DFT results

At the PBEsol level, BeTe in F-43m (at 2 GPa) shows a volume of 21.4 Å³ per atom.
According to r²SCAN+rVV10, Na2Tl2SI2 in I4/mmm, No. 139 has a density of 5.04 g/cm³, an energy above competing phases of 78 meV/atom and a cohesive energy of 2.79 eV/atom.
At the r2SCAN level, wolframite-type FeNbO4 shows a volume of 11.3 Å³ per atom. In experiments on FeNbO4 (P2/c), the volume is 10.82 Å³/atom (diffraction).
According to r2SCAN, Li2CuNbO4 in Cmcm (no spin) has a computed least direct gap of 2.71 eV.
At the PBE+D3(BJ) level, a sheet of ZrSSe (two layers, turned 180°, S over Zr) shows a binding energy of the two layers of 0.382 J/m².
According to r2SCAN, Ra2BaUO6 in P-1 has an energy of formation of -3.19 eV per atom.
At the r²SCAN+rVV10 level, CaN2 in C2/c, No. 15 shows a width of the clear window above the lowest plasmon of 1.35 eV, a width of the hyperbolic range of photon energy of 1.61 eV, a chroma C* of 4, a lightness L* of 85, a redness a* of 4 and a yellowness b* of 1.
At the PBEsol level, hexagonal Li3P in P63/mmc, No. 194 (+1% (0001) biaxial strain) shows a lattice constant a of 4.243 Å, a lattice constant c of 7.500 Å, a density of 1.471 g/cm³, a mean distance to the nearest neighbour of 2.473 Å, a shortest distance from P to its first shell of neighbours of 2.450 Å and a longest distance from P to its first shell of neighbours of 2.749 Å. Experiment gives unstrained Li3P (Na3As type, P63/mmc) a = 4.273 Å. Experiment gives unstrained Li3P (hexagonal, P63/mmc) a density of 1.43 g/cm³.
At the r²SCAN+D3(BJ) level, InGaAlSb3 in P3m1, No. 156 shows a lowest optical phonon at the zone centre (negative if imaginary) of 16.24 cm⁻¹.
According to MS2, TaNbWC3 in I4mm, No. 107 has a density of states within about 0.2 eV of the Fermi level of 0.370 states/eV per atom.
At the PBE level, BaSrZrTiO6 in I-4 (remark: doubtful) shows a hole mass (harmonic mean over directions) of 1.294 m_e.
At the r²SCAN+rVV10 level, PbGeS3 in P21/c, No. 14 shows a density of 5.02 g/cm³, an energy above competing phases of -14 meV/atom and a cohesive energy of 3.82 eV/atom. Experiment gives PbGeS3 (P21/c) a density of 5.05 g/cm³ (monoclinic).